Pt6SbSc in P4/mmm, #123
functional: r2SCAN meta-GGA
states at the Fermi level: 0.40 per eV per atom

Ta2PTe2 in R-3m
functional: r2SCAN+rVV10
formation energy: -0.59 eV/atom

CaBe2Ge2-type Pd2Sb2Sr, isolated Si solute atom
functional: r2SCAN meta-GGA
remark: it replaces Sb
heat of solution at saturation: 0.46 eV
change of volume: -11.0 Å³ per solute atom

Zr2InSb2 in P4/mbm
functional: r2SCAN meta-GGA
states at Fermi level with spin-orbit coupling: 0.52 per eV per atom

O9ScSr3V2 in P-3m1, #164
functional: r2SCAN+U
states at the Fermi level: 0.17 per eV per atom

KYbP2O7·2H2O in P2_1/c, #14
functional: r2SCAN meta-GGA
magnetisation: 0.058 T

magnesium tetraborate in Cmcm, #63
functional: r2SCAN meta-GGA
elastic constant (C44): 161 GPa
elastic constant (C55): 141 GPa
elastic constant (C66): 108 GPa

Ag3Ca4Sn in R-3m, #166, Sn-119 Moessbauer spectrometry
functional: r2SCAN meta-GGA
isomer shift against CaSnO3 or SnO2 (Sn): 1.98 mm/s
quadrupole splitting (Sn): -0.07 mm/s
field gradient Vzz (Sn): 0.83 ×10²¹ V/m²
field gradient's asymmetry (Sn): 0.00

Ca2MnCr2O8·2H2O in P-1, #2
functional: r2SCAN+U shifted to the HSE06 gap
theoretical onset above band gap: 0.04 eV
onset of direct absorption at 10 per μm: 3.01 eV
direct absorption at 589 nm: 0.00 per μm
efficiency of an ideal solar cell 0.5 μm thick by direct absorption: 10.5 %

C14H13BrClN3O3 in P-1, #2
functional: r2SCAN+rVV10
hole mass (at 3° from [01−1]): 4.5 m_e
hole mass (at 5° from a): 9.0 m_e
hole mass (at 23° from [011]): 29 m_e

Pt2SiSr in P6_222, #180
functional: r2SCAN meta-GGA
shear modulus: 39.1 GPa
Young's modulus: 106 GPa
Poisson ratio: 0.35
density: 10.4 g/cm³
hydrostatic bulk modulus: 120 GPa
universal anisotropy index: 0.37

AgO8ScSe2 in C2/m, #12, n-type carriers
functional: r2SCAN with spin–orbit coupling
Seebeck coefficient at 600 K (doping 1e+18 per cm³): -583 μV/K
Seebeck coefficient at 600 K (doping 1e+19 per cm³): -388 μV/K
Seebeck coefficient at 600 K (doping 1e+20 per cm³): -214 μV/K
Seebeck coefficient at 600 K (doping 1e+21 per cm³): -84 μV/K

B2Ru5SbZr2 in P4/mbm, #127
functional: r2SCAN meta-GGA
absorption of a small sphere in water (400 to 700 nm): 7.5 μm²/μm³
absorption of a small sphere in water (700 to 1350 nm): 2.7 μm²/μm³

TaNi2Pt8 in C2/m
functional: r2SCAN meta-GGA
formation energy: -0.33 eV/atom

Al7Fe2NiRu4 in C2/m, #12
functional: HISS
density of states within about 0.4 eV of the Fermi level: 0.168 states/eV per atom
spin polarisation near the Fermi level: -12.20 %
largest spin moment on one atom: 2.702 μB

Cr2GaInO6 in R3, #146
functional: r2SCAN+U
effective density of valence states at 300 K: 4.1e+20 per cm³
distance to the next valence band of its spin: 0.04 eV
distance to the valence top of the other spin: 1.26 eV

RbHfSe2F in P21/m
functional: r2SCAN+rVV10 shifted to the HSE06 gap
refractive index at 589 nm (nearly perpendicular to the bc plane): 2.09
refractive index at 589 nm (at 5° from c): 2.41
refractive index at 589 nm (along b): 3.02

P4Si2W in R3m, #160, elements: metals
functional: r2SCAN meta-GGA
energy of the cheapest swap of two unlike atoms: 5.88 eV

ordered Mg0.25Hg0.75Te in P-43m, #215
functional: r2SCAN50
volume: 33.7 Å³/atom

Mo2V2W in C2/m, #12
functional: r2SCAN meta-GGA
states at the Fermi level per eV per atom of its element (V 3d): 0.65
states at the Fermi level per eV per atom of its element (W 5d): 0.31
states at the Fermi level per eV per atom of its element (Mo 4d): 0.28

GeLi2S4Zn in Pc, #7
functional: r2SCAN meta-GGA
volume: 20.1 Å³/atom
experimental value: volume 19.84 Å³/atom (296 K, diffraction)

S3SeTe4Y8 in R-3m, #166
functional: r2SCAN+rVV10
band centre from the Fermi level (filled shells, Se 4p): -5.45 eV
electrons per atom (filled shells, S 3p): 4.6
band centre from the Fermi level (filled shells, S 3p): -5.76 eV

Cd2HgMgSe4 in I-42m, #121, n-type carriers
functional: HSE06 with spin–orbit coupling
Seebeck coefficient at 300 K (doping 1e+18 per cm³): -236 μV/K
Seebeck coefficient at 300 K (doping 1e+19 per cm³): -84 μV/K
Seebeck coefficient at 300 K (doping 1e+20 per cm³): -23 μV/K

TaSb2(10-1) [C2/m]/Ba5Sb4(001) [Cmce] junction
functional: r2SCAN+rVV10
shortest distance across: 3.16 Å
interface dipole: 2.44 eV